First-principles data

r2SCAN+rVV10 run on KNa₂CuBr₄ (Cmcm, No. 63) finished: mean K Bader volume = 21.6 Å³, mean Na Bader volume = 9.4 Å³, mean Cu Bader volume = 15.4 Å³, mean Br Bader volume = 39.5 Å³
DFT (r2SCAN) run on Zr2Ta4Sn3C3 (C2/c) finished: volume per atom = 16.3 Å³/atom
DFT (r2SCAN) run on In₃AlP₄ (P-43m, No. 215), at 300 kelvin finished: cubic anharmonicity of the forces at classical thermal amplitudes as a percentage of the harmonic term = 17, % of heat-carrying phonon scattering from 4ph processes = 17, percentage contribution of tunneling to thermal conductivity = 0.00
DFT (r2SCAN) run on a-FeCoBC (atomic ratio Fe:Co:B:C = 57:21:17:5) (remark: a learned potential made the glass) finished: density = 7.57 g/cm3
DFT (r2SCAN) run on BeCdGe₂P₄ (I-4, No. 82) finished: root-mean-square displacement of Be along one axis at 298 K = 0.096 Å, root-mean-square displacement of Cd along one axis at 298 K = 0.097 Å, root-mean-square displacement of Ge along one axis at 298 K = 0.079 Å, root-mean-square displacement of P along one axis at 298 K = 0.081 Å
DFT (PBEsol) run on TlCaSbBr₆ (P312, No. 149) finished: Debye temperature from elastic constants = 108.7 K
DFT (r2SCAN) run on alpha-aluminium oxide, O–Ge defect pair (Oᵢ–Ge_Al) finished: (+2/+1) level relative to the valence band maximum = 0.34 eV, (+1/−1) level relative to the valence band maximum = 2.88 eV, (−1/−3) level relative to the valence band maximum = 5.26 eV
r2SCAN+D3(BJ)-ATM run on BaHfF₆ (barium hexafluorohafnate) (R-3m, No. 166) finished: formation energy from the elements = -4.17 eV atom⁻¹
DFT (r2SCAN) run on VTeS (C2/m) finished: θCW = 410 K
rev-vdW-DF2 run on Hf₃SSeTe₄ (P3m1, No. 156), 8 GPa finished: volume per atom = 23.5 Å³/atom
DFT (r2SCAN) run on Ca₂Mg₅Zn₂Al (P4/mbm, No. 127) finished: zinc 3d occupation number per atom = 10, barycentre of the filled part of the Zn 3d band referenced to the Fermi energy = -7.52 eV, aluminum 3p occupation number per atom = 3.4, barycentre of the filled part of the Al 3p band referenced to the Fermi energy = -2.00 eV
DFT (LDA) run on Na2Mg(CO3)2 (R-3) finished: a-axis lattice constant = 4.869 Å, c-axis lattice parameter = 15.860 Å; vs lab value: a = 4.946, c = 16.422 Å (diffraction)